Calculated properties

compound; symmetry; case; functional; remark; result; lab value
Na2Ca3Ta2O9; R32; -; r2SCAN; -; "position of the strongest Raman peak 832 cm-1; Raman peak area percent (strongest line) 35; absolute Raman efficiency of the dominant peak 77 ×10⁻⁹ per cm per sr; summed Raman efficiency ΣS_i (all peaks) 220 ×10⁻⁹ per cm per sr; average electronic dielectric constant 3.35"; -
Ni3Sn-type lanthanum trialuminide; -; -; r2SCAN; -; ΔHf -0.48 eV per atom; formation enthalpy = -176 kJ/mol, or -0.456 eV/atom (powder, direct calorimetry)
Y2ReFe3; P6_3/mmc; -; r2SCAN; -; ΔHf 0.03 eV per atom; -
ScIrSn; P-62m; -; PET-MAD-S 1.6 (machine-learned potential); -; ΔHf -0.87 eV per atom; -
InGaSe2; P3m1; pressure: 1 GPa; HSE06+D3; -; "lattice parameter a 3.861 Å; c-axis length 16.31 Å; crystal density 5.401 g/cm3; mean nearest-neighbour distance 2.543 Å; minimum first-shell distance around Ga 2.486 Å; longest center-to-vertex distance in the Ga coordination polyhedron 2.610 Å"; -
Ti2CrNiIr2Al2; P-4m2; -; r2SCAN; -; "Vzz(Ti) -0.09 ×10²¹ V/m²; absolute value of eQV_zz/h at the titanium nucleus 0.521 MHz; highest nuclear quadrupole resonance frequency of titanium 0.111 MHz; Vzz(Cr) 0.43 ×10²¹ V/m²; chromium electric field gradient (EFG) asymmetry parameter 0.00"; -
In3AsS3; Cm; -; GW (G0W0 from r2SCAN); -; computed VBM–CBM gap 1.50 eV; -
Zr2FeZn; P4/mmm; -; r2SCAN; -; "net magnetization 0.073 T; P(EF) -3 %"; -
TaAs; I41md; -; r2SCAN; may be too low, without LO-TO splitting; largest phonon frequency in the Brillouin zone 281 cm-1; -
Cr3Mn; P4/mmm; -; r2SCAN; -; volume 13.5 Å^3/atom; -
La2MnPd4Ge3; P-4m2; -; r2SCAN; -; incompressibility 112 GPa; -
CaCu2S2; P-3m1; -; r2SCAN+rVV10; -; lattice thermal conductivity along the most conductive direction at 300 K (BTE, r2SCAN) 1.90 W/(m·K); -
AlSn3Sb3; P3m1; -; r2SCAN+rVV10; -; ΔHf -0.01 eV per atom; -
Y2ScZrSb2; Immm; -; r2SCAN+rVV10; -; "⟨q_Bader⟩(Y) 1.48 e; ⟨q_Bader⟩(Sc) 1.15 e; ⟨q_Bader⟩(Zr) 0.19 e; ⟨q_Bader⟩(Sb) -2.15 e"; -
ScZrCu2; P4/mmm; -; r2SCAN; -; worst-axis ρ0λ 22.6 ×10⁻¹⁶ Ω m²; -
In5Sn2Bi4; P2/m; (100) surface, 8.3 Å film; PBEsol; -; "mean nearest-neighbour distance 3.064 Å; slab thickness between the outermost nuclei 6.394 Å; minimum distance between any two atoms 2.885 Å"; -